DFT results

hexagonal molybdenum trioxide in P63/m, #176 by r2SCAN => calculated band gap 3.19 eV; vs experiment: MoO3 (orthorhombic alpha-MoO3, Pnma): band gap = 3.2 eV